Simulation summary

Bi3In5O12 (Ia-3d) | r2SCAN | average Bader charge of Bi 1.98 e | average Bader charge of In 1.88 e | average Bader charge of O -1.28 e
trigonal Ni$_2$Pt$_7$ (P$\bar{3}$1m), (0001) surface, terminated by 3 Pt over Ni$_2$Pt | r2SCAN | isotropic surface stress f (tensile positive) 3.0 N/m
tetragonal MgP$_2$ (P4$_3$2$_1$2) | r2SCAN | n-type DOS effective mass 1.5 mₑ | effective density of states at the conduction band edge at 300 K 4.6e+19 cm⁻³ | energy separation to the next conduction band 0.02 eV | m$_h$* 1.6 mₑ | hole density-of-states effective mass 3.9 mₑ | N$_v$ at 300 K 1.9e+20 cm⁻³
Sc8Fe2Ag (Imm2) | r2SCAN | net spin moment 0.00 μB per atom
amorphous Sb-Te-S (28 at.% Te and 19 at.% S, balance Sb) | r2SCAN with HSE06's shift (remark: a learned potential made the glass; this method failed a lab check: Tauc gap, between like materials) | computed band gap energy by the Tauc method 0.600 eV
PdAsO4 (Cm) | PBEsol+U | total (electronic + ionic) dielectric constant 45.0
monoclinic Bi$_2$AsS$_2$ (C2/m), (100) surface, terminated by S over Bi and As | r2SCAN+rVV10 | surface energy σ 0.63 J/m²
LiBe2PH2 (P21/m) | r2SCAN | volume 11.8 Å^3/atom
tetragonal Zr$_2$CuGe (P4/mmm) | HSEsol | lowest zone-centre optic mode frequency (negative when imaginary) 77.43 cm^-1
LaSc3O6 (Ia-3) | r2SCAN | mass density 4.57 g cm⁻³ | decomposition energy ΔE$_d$ (compound minus competing phases) 134 meV per atom | energy of cohesion 7.02 eV atom⁻¹
orthorhombic CaAu$_5$Zn$_2$ (Immm) | r2SCAN | resistivity × MFP, worst axis 21.3 ×10⁻¹⁶ Ω m²
orthorhombic yttrium borate (Cmcm) | r2SCAN | mean atoms-in-molecules (AIM) basin volume for Y 12.6 Å³ | mean atoms-in-molecules (AIM) basin volume for B 1.7 Å³ | mean atoms-in-molecules (AIM) basin volume for O 15.7 Å³
orthorhombic EuZn (Pnma) | PET-OMat-S (machine-learned potential) | modulus of rigidity (Hill average) 11.01 GPa | Hill-averaged Young's modulus 29.19 GPa | Poisson's ratio from the Hill-averaged bulk and shear moduli 0.325 | longitudinal wave velocity of the polycrystalline aggregate 2.565 km/s | polycrystalline transverse sound velocity 1.305 km/s | Debye temperature (elastic) 143.6 K
Pt2Mo-type VNi$_2$ | r2SCAN | volume 11.1 Å^3/atom [experimental value: volume = 11.57 Å³/atom (diffraction)]
V2Rh2In (I4/mmm) | PBEsol | volume 14.5 Å^3/atom
hexagonal BaCa$_3$Rh (P6$_3$/mmc) | r2SCAN (remark: metallic, and in good metals electrons carry most of the heat) | B/G ratio 1.34 | P-wave velocity V$_P$ 3.11 km/s | transverse speed of sound 1.90 km/s | average sound speed v$_{avg}$ 2.10 km/s | Θ$_D$ 185 K | minimum lattice thermal conductivity 0.34 W/(m K)
orthorhombic Ca$_3$FeN$_3$ (Cmcm) | HSE06 | computed electronic band gap 1.55 eV
trigonal Sr$_3$GeV$_2$O$_9$ (P$\bar{3}$m1) | r2SCAN | volume 11.2 Å^3/atom
ThW2O8 (C2/c), temperature: 300 | PBEsol | c-axis lattice thermal conductivity at 300 K (BTE, PBEsol) 0.88 W/(m K)
monoclinic Mg$_2$Cd$_2$SeTe$_3$ (C2), arsenic substituting for tellurium ($\mathrm{As_{Te}}$) (site 2 of 3), 1 of 12 replaced | r2SCAN+D3(BJ)-ATM | net μ$_{spin}$ per cell 1 μ_B | highest spin moment of any atom 0.365 μ_B
rhombohedral Sc$_2$AlCrO$_6$ (R3) | r2SCAN+U shifted to the HSE06 gap | ordinary index n$_o$ at 589 nm (E ⊥ c) 2.05 | refractive index n$_c$ at 589 nm 2.00
hexagonal CaCuSb (P6$_3$/mmc) | r2SCAN + SOC (remark: The undoped crystal's own electrons and holes change the coefficient by 10 μV/K or more up to 10¹⁹ per cm³ at 300 K, up to 10²⁰ at 600 K and up to 10²⁰ at 900 K, and the second set's often at heavier doping and lower temperature too. Those values, of which some even have their sign reversed, hang on the overlap, and on giving electrons and holes the same relaxation time. r2SCAN can close a real gap. HSE06 gives these bands a gap of 0.11 eV) | a-axis electrical conductivity per relaxation time σ/τ of the undoped material at 300 K 7.8 ×10¹⁸ per Ω m s | a-axis electrical conductivity per relaxation time σ/τ of the undoped material at 600 K 13 ×10¹⁸ per Ω m s | a-axis electrical conductivity per relaxation time σ/τ of the undoped material at 900 K 20 ×10¹⁸ per Ω m s | conductivity-to-relaxation-time ratio (undoped, c direction, 300 K) 2.1 ×10¹⁸ per Ω m s | conductivity-to-relaxation-time ratio (undoped, c direction, 600 K) 3.8 ×10¹⁸ per Ω m s | conductivity-to-relaxation-time ratio (undoped, c direction, 900 K) 6.3 ×10¹⁸ per Ω m s
triclinic C$_{13}$H$_{22}$B$_2$N$_2$Zn (P$\bar{1}$) | r2SCAN+rVV10 | m$_e$* at 4° from c 1.8 mₑ | electron mass 5° off the a-axis 2.5 mₑ | electron effective mass at 2° from the normal to the ac plane 19 mₑ
monoclinic V$_8$CN$_2$ (C2/m) | r2SCAN | bulk modulus 246 GPa